{"compound": "CdAg2SiSe3S", "space_group": "Cm", "system": "Se-site F (F(Se)), site 2a at 0.67 0 0.24", "method": "r2SCAN+rVV10 with HSE06 band edges", "remark": "further charges may be stable", "(+1/−1) CTL above the VBM [eV]": 1.46, "(+1/−1) CTL below the CBM [eV]": 0.05}
{"compound": "La6Sb3Se2S", "space_group": "C2/m", "method": "r2SCAN+D3(BJ)", "cell volume per atom [Å³/atom]": 31.1}
{"compound": "crystalline Ru3Zr/amorphous ZrO2", "method": "r2SCAN", "remark": "a learned potential made the glass; this method failed its lab check", "effective work function [eV]": 4.107}
{"compound": "BaZr0.25Sn0.75O3/Y0.5Bi0.5InO3 on La0.5Y0.5InO3(001)", "method": "a dielectric-dependent hybrid with spin–orbit coupling", "remark": "this method failed a lab check: barrier for electrons", "barrier height for electrons going from BaZr0.25Sn0.75O3 to Y0.5Bi0.5InO3 [eV]": 0.813}
{"compound": "Zr4NSe5", "space_group": "C2/m", "method": "r2SCAN", "σ_abs/V for a small spherical nanoparticle in water at λ = 400–700 nm [μm²/μm³]": 18, "σ_abs/V for a small spherical nanoparticle in water at λ = 700–1350 nm [μm²/μm³]": 4.9}
{"compound": "ZnCu2MgSr", "space_group": "Imm2", "method": "r2SCAN", "σ_abs/V for a small spherical nanoparticle in water at λ = 400–700 nm [μm²/μm³]": 29, "σ_abs/V for a small spherical nanoparticle in water at λ = 700–1350 nm [μm²/μm³]": 3.3}
{"compound": "Sr3TeS2", "space_group": "Immm", "system": "S-site F (F(S)), in the growth that favours it most", "method": "r2SCAN+rVV10 with HSE06 band edges", "formation energy with the Fermi level at midgap [eV]": -0.15}
{"compound": "MgAgZn2", "space_group": "Pmmn", "method": "r2SCAN", "magnesium electric field gradient (Vzz) [×10²¹ V/m²]": 0.39, "asymmetry parameter η of the Mg EFG tensor": 0.24, "size of the Mg NMR quadrupolar coupling CQ [MHz]": 1.86, "position of the highest-frequency peak in the magnesium NQR spectrum [MHz]": 0.551, "silver electric field gradient (Vzz) [×10²¹ V/m²]": -1.37, "asymmetry parameter η of the Ag EFG tensor": 0.08}
{"compound": "GaAlNP", "space_group": "Pmc21", "system": "(110) surface, 12.1 Å film", "method": "MACE-MPA-0 (machine-learned potential)", "E_surf [J m⁻²]": 0.69}
{"compound": "Na3N", "space_group": "Pm-3m", "method": "r2SCAN", "density [g/cc]": 1.320, "average distance from each atom to its closest neighbor [Å]": 2.354, "unit-cell edge length a [Å]": 4.709, "⟨dNN⟩ (Na site, 2-fold coordination) [Å]": 2.354, "expt.": "a = 4.725 Å (293 K, diffraction)"}
{"compound": "C12H44Cl12In2N6O4", "space_group": "P-1", "method": "r2SCAN+rVV10", "2p-projected electron count per N site in the occupied bands": 3.6, "VBM-referenced center of mass of the occupied N 2p partial DOS [eV]": -6.95, "1s-projected electron count per H site in the occupied bands": 0.6, "VBM-referenced center of mass of the occupied H 1s partial DOS [eV]": -5.44, "5s-projected electron count per In site in the occupied bands": 0.8, "VBM-referenced center of mass of the occupied In 5s partial DOS [eV]": -5.79}
{"compound": "Sc2Ba2O5(10-1) surface", "space_group": "C2/c", "system": "Ba-terminated, with 2 O beneath, from the bulk band edges", "method": "HSE06", "surface IP [eV]": 4.34}
{"compound": "Rh4FeV4", "space_group": "I4/mmm", "method": "r2SCAN with spin–orbit coupling", "magnetic anisotropy constant K [MJ/m³]": -0.39, "MCA energy [meV per magnetic atom]": -0.059, "μ₀M_spin [T]": 0.07}
{"compound": "L12 SnPt3", "method": "MS0", "cell volume per atom [Å³/atom]": 15.8, "expt.": "volume 16.00 Å³/atom (diffraction)"}
{"compound": "C4N4Te", "space_group": "P212121", "method": "HSE06", "theoretical direct band gap [eV]": 2.25, "theoretical SOC-corrected band gap [eV]": 2.26, "theoretical lowest direct energy gap with spin–orbit effects [eV]": 2.26}
{"compound": "C8H4O4Zn", "space_group": "P2_1/c", "method": "r2SCAN+rVV10", "zinc electric field gradient (Vzz) [×10²¹ V/m²]": -4.21, "asymmetry parameter η of the Zn EFG tensor": 0.59, "size of the Zn NMR quadrupolar coupling CQ [MHz]": 12.4, "position of the highest-frequency peak in the zinc NQR spectrum [MHz]": 3.51}
{"compound": "CeNaSe2", "space_group": "R-3m", "method": "r2SCAN+rVV10", "effective mass of conduction electrons within the a–b plane [m_0]": 7.8, "electron m* (∥ c) [m_0]": 7.5}
{"compound": "Rh2Y5O12", "space_group": "C2/m", "method": "HSE06", "magnitude of the largest Rh magnetic moment within atomic spheres [μ_B]": 0.74, "magnitude of the largest O magnetic moment within atomic spheres [μ_B]": 0.29}
{"compound": "Nb4InGeC2", "space_group": "P-6m2", "method": "r2SCAN", "4s-projected electron count per Ge site in the occupied bands": 1.3, "centroid of the occupied Ge 4s PDOS (EF = 0) [eV]": -9.06, "4p-projected electron count per Ge site in the occupied bands": 2.8, "centroid of the occupied Ge 4p PDOS (EF = 0) [eV]": -3.26, "2p-projected electron count per C site in the occupied bands": 3.1, "centroid of the occupied C 2p PDOS (EF = 0) [eV]": -4.71}
{"compound": "SnCdNa2S4", "space_group": "I-4", "system": "+1.12% shear strain between [110] and [001]", "method": "OFR2", "τ_shear [GPa]": 0.201}
{"compound": "BiBaK(011) surface", "space_group": "Pnma", "method": "r2SCAN+rVV10", "E_surf [J m⁻²]": 0.45}
{"compound": "TaPd", "space_group": "P4/nmm", "method": "r2SCAN", "σ_abs/V for a small spherical nanoparticle in water at λ = 400–700 nm [μm²/μm³]": 10, "σ_abs/V for a small spherical nanoparticle in water at λ = 700–1350 nm [μm²/μm³]": 4.3}
{"compound": "C6H16Br4N2Pb", "space_group": "P21/c", "method": "r2SCAN+rVV10", "shortest N–H distance [Å]": 1.03, "shortest H–C distance [Å]": 1.08, "shortest H–Br distance [Å]": 2.29, "shortest Pb–Br distance [Å]": 2.99}
{"compound": "A15 AuTa3", "system": "Au-site Mg (Mg(Au)), 1 in 8", "method": "r2SCAN", "unit-cell edge length a [Å]": 5.218, "mean dopant-site bond length (CN = 12) [Å]": 2.872, "change in cell volume per atom [%]": 0.135}